First-principles data

Measurements on Mo2C (Pbcn) find a density of 9.18 g/cm³ (orthorhombic, 298 K). Measurements on Mo2C (β, hexagonal, P63/mmc) find a cohesive energy of 7.18 eV per atom (atomization energy from thermochemical data at 298 K).
Q: What does r2SCAN+rVV10 give for Mo2C (molybdenum hemicarbide) (space group Pbcn, No. 60)?
A: The ρ is 9.15 g/cc, the ΔE vs. competing phases is -21 meV atom⁻¹, the crystal binding energy relative to isolated atoms is 6.72 eV per atom and the DOS(EF) is 0.51 per eV per atom.

Task: estimate the r2SCAN result for AgBa2Ge2Si (space group Fmmm, No. 69).
Answer: zz component of the Ag electric-field-gradient tensor in its principal axis system 16.0 ×10²¹ V/m², (Vxx − Vyy)/Vzz at the Ag site 0.18, zz component of the Ge electric-field-gradient tensor in its principal axis system 5.59 ×10²¹ V/m², (Vxx − Vyy)/Vzz at the Ge site 0.71, magnitude of e²qQ/h at the Ge site 26.5 MHz and highest nuclear quadrupole resonance frequency of germanium 4.23 MHz

Q: What does PBEsol give for Ba2Ag2Te2Se (space group C2/m)?
A: The E_f is -1.07 eV per atom.

Task: estimate the r2SCAN result for intermetallic Nb12RuAu3 (space group Pmmm, No. 47).
Answer: interband part of Im ε(ω) at a photon energy of 3 eV 16 and interband part of Im ε(ω) at a photon energy of 5 eV 9.9

Q: What does PET-MAD-S 1.6 (machine-learned potential) give for Mg2Ca2AsTe2Cl (space group Imm2, No. 44)?
A: The E_f is -1.48 eV per atom.

Task: estimate the HSE06 result for intermetallic Ta2MoCo9 (space group P-3m1, No. 164).
Answer: average DOS within approximately ±0.4 eV of the Fermi level 0.491 states/eV per atom

Task: estimate the r2SCAN+rVV10 result for Y6SbTe3S2 (space group C2/m, No. 12).
Answer: centroid of the occupied Te 5s PDOS (EF = 0) -12.53 eV, n(Te 5p) per atom summed over filled states 4.6, centroid of the occupied Te 5p PDOS (EF = 0) -4.14 eV, n(S 3p) per atom summed over filled states 4.6 and centroid of the occupied S 3p PDOS (EF = 0) -5.56 eV

Task: estimate the r2SCAN result for iron gallium germanide (Fe5Ga2Ge) (space group I4/mmm, No. 139).
Answer: ρ 8.11 g/cc, ΔE vs. competing phases 48 meV atom⁻¹, crystal binding energy relative to isolated atoms 4.17 eV per atom and DOS(EF) 0.52 per eV per atom

Q: What does r2SCAN give for GaYTeO6 (space group P-31c, No. 163) (at a temperature of 300 K)?
A: The lattice contribution to the thermal conductivity along a within one grain of size 100 nm is 7.1 W m-1 K-1, the κL along b in a single 100 nm grain is 7.1 W m-1 K-1 and the single-grain lattice thermal conductivity κl (c axis, 100 nm grain) is 5.8 W m-1 K-1.

Task: estimate the r2SCAN + spin-orbit coupling result for electrons in Zn3BeS4 (space group R3m).
Answer: 900 K Seebeck coefficient when doped to 1e+18 carriers per cubic centimeter -504 uV/K, 900 K Seebeck coefficient when doped to 1e+19 carriers per cubic centimeter -315 uV/K and 900 K Seebeck coefficient when doped to 1e+20 carriers per cubic centimeter -180 uV/K

Q: What does r2SCAN+U give for barium lanthanum vanadium oxide (BaLa2VO5) (space group Immm, No. 71)?
A: The effective mass of holes in the a direction is 6.6 m₀, the hole effective mass along c is 16 m₀ and the m*h,b is 39 m₀.

Task: estimate the HSE06 result for lutetium copper oxide (LuCuO2) (space group R-3m, No. 166) ((10-10)-plane biaxial strain: +1%).
Answer: softest optical mode frequency at q = 0 (negative if unstable) 113.6 cm^-1

Task: estimate the r2SCAN result for intermetallic Ca8Pd2Ga (space group Cm, No. 8).
Answer: Ca 3d partial density of states at the Fermi level per eV per Ca atom 0.43, Pd 4d partial density of states at the Fermi level per eV per Pd atom 0.051, Ga 4s partial density of states at the Fermi level per eV per Ga atom 0.016 and Ga 4p partial density of states at the Fermi level per eV per Ga atom 1.01

Q: What does r2SCAN give for rubidium neodymium actinium oxide (Rb3NdAc2O6) (space group C2/m, No. 12) (remark: 4f levels left out)?
A: The energy above the hull (EAH) is 4 meV atom⁻¹ and the ρ is 6.41 g/cc.

Q: What does r2SCAN give for ordered SrGa1.5Al0.5 (space group P-6m2, No. 187)?
A: The volume per atom is 26.2 Å^3/atom.

Task: estimate the r2SCAN and HSE06 result for SrMnAsF (space group P4/nmm).
Answer: high-frequency dielectric constant ε∞ 6.14, ε0 − ε∞ 6.15, optical index n 2.48, double refraction 0.582, sub-bandgap reflectance 0.181 and clamped-ion polarisability 11.7 Å³ per formula unit

Task: estimate the HSE06 result for Y16.6Si14.3Mg7.7O61.3 glass (remark: a learned potential made the glass).
Answer: calculated E_gap (incl. tail states) 5.581 eV

Q: What does r2SCAN give for ReNiSiP (space group P63mc)?
A: The volume per atom is 13.3 Å^3/atom.

In the lab, La2O3 (Ia-3) shows a volume of 18.62 Å³/atom (diffraction).
Q: What does LDA give for La2O3 (lanthanum sesquioxide) (space group Pbcn, No. 60)?
A: The volume per atom is 16.6 Å^3/atom.

Task: estimate the r2SCAN result for SmKP2S6 (space group P21, No. 4).
Answer: F_vib(50 K) 45 meV atom⁻¹, F_vib(100 K) 42 meV atom⁻¹, F_vib(200 K) 26 meV atom⁻¹, F_vib(298 K) 0.0 meV atom⁻¹, F_vib(600 K) -118 meV atom⁻¹ and F_vib(1000 K) -332 meV atom⁻¹

Q: What does r2SCAN give for Y2(CN2)3 (yttrium cyanamide) (space group C2/m, No. 12) (at a temperature of 300 K)?
A: The median heat-carrier MFP is 38 nm, the median vg (heat carriers) is 3.5 km s⁻¹ and the median heat-carrier lifetime is 9.1 ps.

Task: estimate the r2SCAN result for the (20-21) surface of CaSn5 (space group P-3m1).
Answer: γ_surf 0.42 J/m2

Task: estimate the r2SCAN+U result for SrMnO4B (space group Pnma, No. 62) (at a temperature of 300 K).
Answer: lattice thermal conductivity along the a axis 2.8 W m-1 K-1, lattice thermal conductivity along [010] 3.8 W m-1 K-1 and phonon thermal conductivity parallel to c 3.1 W m-1 K-1

Task: estimate the r2SCAN result for vanadium technetium silicide (VTc4Si3) (space group I4/mcm, No. 140).
Answer: magnetic moment per atom 0.00 μ_B/atom

Task: estimate the r2SCAN with HSE06 band edges result for a missing N atom in ThNF (thorium nitride fluoride) (space group R-3m, No. 166).
Answer: charge-state transition level (2+/3+) referenced to the VBM 0.90 eV, charge-state transition level (2+/3+) under the CBM 2.38 eV, charge-state transition level (+/2+) referenced to the VBM 1.79 eV and charge-state transition level (+/2+) under the CBM 1.49 eV

Q: What does r2SCAN give for α-AlLuB4?
A: The K0 is 188 GPa.

Q: What does r2SCAN give for intermetallic Ni5Zn2Sn (space group I4/mmm, No. 139)?
A: The intensity reflection coefficient at 450 nm is 43 %, the intensity reflection coefficient at 550 nm is 54 %, the intensity reflection coefficient at 633 nm is 63 % and the intensity reflection coefficient at 650 nm is 64 %.

Q: What does r2SCAN give for In on the Sn site in intermetallic YRh2Sn (space group P63/mmc, No. 194) (1 of 8 replaced)?
A: The unit cell dimension a is 4.462 angstrom, the cell length c is 8.974 angstrom, the avg. dopant–NN distance (6 neighbors) is 2.705 angstrom and the ΔV/V (per-atom volumes) is 0.029 %.

Task: estimate the PBEsol result for YFe11Si (space group P4/nmm).
Answer: G-modulus 87 GPa and modulus of elasticity in tension 219 GPa

Task: estimate the r2SCAN+rVV10 result for intermetallic Cs2CaMgBi2 (space group P-4m2, No. 115).
Answer: n(Cs 5p) per atom summed over filled states 6.0, occupied Cs 5p band center relative to the valence band maximum -9.32 eV, n(Bi 6s) per atom summed over filled states 1.8, occupied Bi 6s band center relative to the valence band maximum -9.50 eV, n(Bi 6p) per atom summed over filled states 4.8 and occupied Bi 6p band center relative to the valence band maximum -0.83 eV

Q: What does r2SCAN + spin-orbit coupling give for strontium calcium indium arsenide (Sr2CaIn2As4) (space group C2/m, No. 12) (remark: The undoped crystal's own electrons and holes change the coefficient by 10 μV/K or more up to 10¹⁸ per cm³ at 600 K and up to 10¹⁹ at 900 K, and the second set's often at heavier doping and lower temperature too. Those values, of which some even have their sign reversed, hang on the gap, and on giving electrons and holes the same relaxation time. r2SCAN usually makes a gap too narrow. HSE06 gives these bands a gap of 0.73 eV)?
A: The undoped Seebeck coefficient along the best-conducting direction at 300 K is -810 uV/K, the undoped Seebeck coefficient along the best-conducting direction at 600 K is -486 uV/K, the undoped Seebeck coefficient along the best-conducting direction at 900 K is -373 uV/K, the undoped Seebeck coefficient along the second-best conducting direction at 300 K is 171 uV/K, the undoped Seebeck coefficient along the second-best conducting direction at 600 K is 173 uV/K and the undoped Seebeck coefficient along the second-best conducting direction at 900 K is 190 uV/K.

Task: estimate the r2SCAN+rVV10 result for C6H6N2O2S (space group P21/c, No. 14).
Answer: calculated smallest valence-to-conduction band separation at the same k-point 3.31 eV